First-principles data

trigonal Ag$_2$S$_2$Sr (P$\bar{3}$m1, no. 164); GGA-PBEsol; a-axis length: 4.220 Å; c-axis lattice parameter: 6.889 Å; density ρ: 5.743 g/cm^3; ⟨d$_{NN}$⟩: 2.671 Å
orthorhombic Au$_2$Te$_2$Y$_7$ (Imm2, no. 44), substitutional Al impurity at the Au site, substituted fraction x = 1/6; r²SCAN; a-axis length: 4.116 Å; b-axis lattice constant: 15.52 Å; c-axis lattice parameter: 9.746 Å; average distance from the impurity site to the 7 nearest atoms: 3.094 Å; ΔV$_{atom}$/V$_{atom}$: 0.246 %
zircon-type hafnium silicate, substitutional Ge impurity at the O site, substituted fraction x = 1/24; r²SCAN; a-axis length: 6.627 Å; c-axis lattice parameter: 6.118 Å; average distance from the dopant site to its nearest neighbor: 2.092 Å; ΔV$_{atom}$/V$_{atom}$: 4.666 %
calcite calcium carbonate, biaxially strained by +1.5% in the (10$\bar{1}$0) plane; r²SCAN; a-axis length: 4.988 Å; c-axis lattice parameter: 17.21 Å; density ρ: 2.651 g/cm^3; ⟨d$_{NN}$⟩: 1.508 Å; distance from calcium to the closest atom in its first coordination shell: 2.368 Å; largest Ca–ligand distance in the first coordination shell: 2.385 Å [measured: unstrained CaCO3 (calcite, R-3c): a = 4.989, c = 17.044 Å (powder, 300 K, energy-dispersive XRD); unstrained CaCO3 (trigonal (marble), R-3c): density 2.71 g/cm³]
tetragonal As$_2$CdCs$_2$Sr (P$\bar{4}$m2, no. 115), substitutional P impurity at the As site, substituted fraction x = 1/16; HSE; a-axis length: 5.015 Å; c-axis lattice parameter: 8.597 Å; average distance from the impurity site to the 4 nearest atoms: 2.917 Å; ΔV$_{atom}$/V$_{atom}$: -0.383 %
C15 Zn$_2$Zr; SCAN; a-axis length: 7.309 Å [measured: a = 7.396 Å (C15 Cu2Mg type)]
BaLaPd2Ga2, (11-20) film, about 9 Å thick; GGA-PBEsol; a-axis length: 7.792 Å; b-axis lattice constant: 8.159 Å; ⟨d$_{NN}$⟩: 2.712 Å; geometric thickness (center to center of the outermost atoms): 6.955 Å
GaMo4S8 (F-43m); revTPSS; a-axis length: 9.747 Å [measured: a = 9.74 Å (diffraction)]
rhombohedral Br$_6$Pb$_2$Sn (R$\bar{3}$m, no. 166); r2SCAN+rVV10; a-axis length: 4.374 Å; c-axis lattice parameter: 56.47 Å; density ρ: 5.390 g/cm^3; ⟨d$_{NN}$⟩: 3.026 Å
Sb6S2Se3Te4 (P1); rev-vdW-DF2; a-axis length: 4.141 Å; b-axis lattice constant: 10.02 Å; c-axis lattice parameter: 10.92 Å
USeO5 (P21/m, monoclinic), S on the O site (site 1 of 3), sublattice concentration 1/20; rVV10; a-axis length: 4.356 Å; b-axis lattice constant: 9.656 Å; c-axis lattice parameter: 5.582 Å; average distance from the dopant site to its nearest neighbor: 2.210 Å; ΔV$_{atom}$/V$_{atom}$: 6.566 %
triclinic Nb$_6$Ru$_7$Ta (P$\bar{1}$, no. 2); r²SCAN; a-axis length: 4.389 Å; b-axis lattice constant: 5.456 Å; c-axis lattice parameter: 9.543 Å